formula; symmetry; case; measured; method; result
Ir3S8; R-3; -; -; DFT (r2SCAN); "E_above_hull 0.0 meV/atom; cohesive energy of the solid 4.53 eV per atom; DOS at the Fermi level 0.05 per eV per atom; γ_band 1.3 mJ/(mol K²); ρ 7.53 g/cm3; formation energy with SOC -0.434 eV per atom"
MgMnSn; Pnma; -; -; DFT (r2SCAN); "E_above_hull 49 meV/atom; cohesive energy of the solid 2.85 eV per atom; DOS at the Fermi level 0.06 per eV per atom; γ_band 0.45 mJ/(mol K²); ρ 5.14 g/cm3; formation energy with SOC -0.118 eV per atom"
Sr3In(BO3)3; R-3; -; -; DFT (r2SCAN); "S_vib at 50 K 21 J/(mol K); S_vib at 100 K 83 J/(mol K); S_vib at 200 K 206 J/(mol K); S_vib at 298 K 306 J/(mol K); S_vib at 600 K 523 J/(mol K); S_vib at 1000 K 709 J/(mol K)"
YNbN2; R3m; -; -; r2SCAN, quasi-harmonic to first order, at constant pressure, with the electrons' part, if any; r2SCAN isobaric heat capacity at 300 K 77.2 J/(mol K)
CsEuMgS3; Cmcm; -; -; r2SCAN+rVV10; "E_above_hull 63 meV/atom; cohesive energy of the solid 4.14 eV per atom; DOS at the Fermi level 0.32 per eV per atom; γ_band 4.44 mJ/(mol K²); ρ 3.86 g/cm3"
Ca8In2Sn; C2/m; -; -; DFT (r2SCAN); "E_above_hull 28 meV/atom; cohesive energy of the solid 2.71 eV per atom; DOS at the Fermi level 0.39 per eV per atom; γ_band 10.1 mJ/(mol K²); ρ 3.03 g/cm3; formation energy with SOC -0.465 eV per atom"
NiTe2; Pa-3; -; "NiTe2 (P-3m1): Sommerfeld coefficient 4.59 mJ/(mol K²) (from the low-temperature heat capacity, on a single crystal), formation enthalpy -21 kcal/mol (298 K); NiTe2 (melonite, P-3m1): density 7.72 g/cm³"; DFT (r2SCAN); "E_above_hull 63 meV/atom; cohesive energy of the solid 3.23 eV per atom; DOS at the Fermi level 0.16 per eV per atom; γ_band 1.14 mJ/(mol K²); ρ 7.70 g/cm3; formation energy with SOC -0.156 eV per atom"
Ba4Pd2Ag; Cm; -; -; DFT (r2SCAN); "E_above_hull 23 meV/atom; cohesive energy of the solid 3.16 eV per atom; DOS at the Fermi level 0.49 per eV per atom; γ_band 8.12 mJ/(mol K²); ρ 5.52 g/cm3"
C14 NbCo2; P63/mmc; -; NbCo2 (MgCu2 type, Fd-3m): Sommerfeld coefficient 18.9 mJ/(mol K²); DFT (r2SCAN); "E_above_hull 17 meV/atom; cohesive energy of the solid 5.36 eV per atom; DOS at the Fermi level 1.17 per eV per atom; γ_band 8.31 mJ/(mol K²); ρ 8.91 g/cm3"
RhCu; R-3m; using the PtCu cell parameters; -; PBEsol+DMFT; electronic specific heat coefficient Cel/T 8.898 mJ/(mol K²)
IrCo4; R-3m; -; -; PBEsol+DMFT; electronic specific heat coefficient Cel/T 68.70 mJ/(mol K²)
ZnCoAl4O8; F-43m; -; -; r2SCAN+U; "S_vib at 50 K 4 J/(mol K); S_vib at 100 K 25 J/(mol K); S_vib at 200 K 99 J/(mol K); S_vib at 298 K 181 J/(mol K); S_vib at 600 K 377 J/(mol K); S_vib at 1000 K 543 J/(mol K)"
VMo2O6; P4_2/mnm; -; -; harmonic phonons in HSE06 (with PBEsol+U's Born charges); "phonon entropy at 298 K calculated with the HSE06 hybrid functional 144.9 J/(mol K); lattice heat capacity at 298 K from HSE06 harmonic phonons 165.6 J/(mol K); ω_upper/ω_lower of the lowest phonon gap (HSE06, 1 if none) 1.02; HSE06 highest zone-center phonon frequency without the non-analytical correction 872 cm⁻¹; largest imaginary phonon frequency (HSE06, given as negative, 0 if none) 0 cm⁻¹; HSE06 frequency of the softest zone-centre optic mode (negative when imaginary) 135 cm⁻¹"
BaCoSn3; I4mm; -; -; PBEsol+DMFT; electronic specific heat coefficient Cel/T 7.515 mJ/(mol K²)
TiTa2Si; Cmcm; -; -; DFT (r2SCAN); "E_above_hull 98 meV/atom; cohesive energy of the solid 6.73 eV per atom; DOS at the Fermi level 0.57 per eV per atom; γ_band 5.40 mJ/(mol K²); ρ 10.8 g/cm3; formation energy with SOC -0.422 eV per atom"
Pt3Ni; Pmmm; (110)-oriented surface, 8.8 Å thick layer; -; PBEsol+DMFT; electronic specific heat coefficient Cel/T 29.084 mJ/(mol K²)
BaMg2Ge2; I4/mmm; -; -; DFT (r2SCAN); "S_vib at 50 K 20.5 J/(mol K); S_vib at 100 K 63.5 J/(mol K); S_vib at 200 K 132.0 J/(mol K); S_vib at 298 K 177.5 J/(mol K); S_vib at 600 K 262.5 J/(mol K); S_vib at 1000 K 325.5 J/(mol K)"
Mg2CdO3; Cmc2_1; -; -; first-order quasi-harmonic phonons in HSE06 (with r2SCAN's k-mesh correction); "HSE06 direction-averaged linear CTE at 300 K 4.9 ppm/°C; average linear CTE (300–1000 K, HSE06) 6.7 ppm/°C; Grüneisen γ (300 K, HSE06) 0.70; HSE06 thermal pressure coefficient at 300 K 1.68 MPa/K; KR (300 K, HSE06) 113.7 GPa; constant-pressure heat capacity Cp at 300 K (HSE06) 115.8 J/(mol K)"
NaNbS2; P63/mmc; -; -; DFT (r2SCAN); "Cv (T = 50 K) 12.0 J/(mol K); Cv (T = 100 K) 42.0 J/(mol K); Cv (T = 200 K) 76.0 J/(mol K); Cv (T = 298 K) 87.6 J/(mol K); Cv (T = 600 K) 96.4 J/(mol K); Cv (T = 1000 K) 98.4 J/(mol K)"
CuCd2InSe4; I-42m; -; -; r2SCAN, harmonic; "r2SCAN first phonon gap ω_top/ω_bottom (no gap = 1) 1.15; vibrational zero-point energy at the r²SCAN level 23.9 meV/atom; r2SCAN vibrational entropy at 298 K 331.2 J/(mol K)"
monoclinic Y2O3; C2/m; -; Y2O3 (Ia-3): heat capacity 102 J/(mol K) (298.15 K, evaluated compilation); DFT (r2SCAN); "Cv (T = 50 K) 14.5 J/(mol K); Cv (T = 100 K) 42.0 J/(mol K); Cv (T = 200 K) 82.5 J/(mol K); Cv (T = 298 K) 101.0 J/(mol K); Cv (T = 600 K) 118.0 J/(mol K); Cv (T = 1000 K) 122.0 J/(mol K)"
InGa2; R-3m; -; -; PET-MAD, harmonic, on a structure that the potential relaxed and DFT didn't; "edge ratio ν_high/ν_low of the lowest-lying vibrational band gap predicted by an ML potential (1 for a gapless spectrum) 1.16; zero-point vibrational energy (ZPVE) from a machine-learning interatomic potential 19.7 meV/atom; vibrational entropy at 298 K by a learned potential 139.8 J/(mol K)"
Ni7Au; Fm-3m; -; -; DFT (r2SCAN); "E_above_hull 99 meV/atom; cohesive energy of the solid 4.40 eV per atom; DOS at the Fermi level 1.17 per eV per atom; γ_band 22.08 mJ/(mol K²); ρ 11 g/cm3; formation energy with SOC 0.085 eV per atom"
Ti2Nb; I4/mmm; -; -; DFT (r2SCAN); "E_above_hull 65 meV/atom; cohesive energy of the solid 5.20 eV per atom; DOS at the Fermi level 1.17 per eV per atom; γ_band 8.28 mJ/(mol K²); ρ 5.89 g/cm3"
BaNi2Si2N; I4/mmm; -; -; PBEsol+DMFT; electronic specific heat coefficient Cel/T 7.146 mJ/(mol K²)
Sr6Te3Se2S; C2/m; -; -; r2SCAN+rVV10; "S_vib at 50 K 71 J/(mol K); S_vib at 100 K 204 J/(mol K); S_vib at 200 K 386 J/(mol K); S_vib at 298 K 500 J/(mol K); S_vib at 600 K 707 J/(mol K); S_vib at 1000 K 859 J/(mol K)"
BaCaCdSb2; Cmc2_1; -; -; r2SCAN+rVV10; "S_vib at 50 K 38.5 J/(mol K); S_vib at 100 K 96.5 J/(mol K); S_vib at 200 K 173.0 J/(mol K); S_vib at 298 K 221.0 J/(mol K); S_vib at 600 K 307.0 J/(mol K); S_vib at 1000 K 370.5 J/(mol K)"
Pr2ZnNiO6; P2_1/c; element: Ni; -; r2SCAN, harmonic, at constant volume; harmonic phonon specific heat Cph at 298 K using the r2SCAN functional 198 J/(mol K)
W2MoVTe8; P3m1; -0.75% biaxial strain in the (0001) plane; -; PBEsol+DMFT; electronic specific heat coefficient Cel/T 19.49 mJ/(mol K²)
BaLaNb2O6; P4/mmm; -; -; PBEsol+DMFT; electronic specific heat coefficient Cel/T 12.96 mJ/(mol K²)
La4Sn2Si; C2/m; -; -; DFT (r2SCAN); "E_above_hull 63 meV/atom; cohesive energy of the solid 4.66 eV per atom; DOS at the Fermi level 0.48 per eV per atom; γ_band 7.91 mJ/(mol K²); ρ 6.03 g/cm3; formation energy with SOC -0.814 eV per atom"
WMo2Cr; F-43m; (110)-oriented surface, 4.3 Å thick layer; -; PBEsol+DMFT; electronic specific heat coefficient Cel/T 17.996 mJ/(mol K²)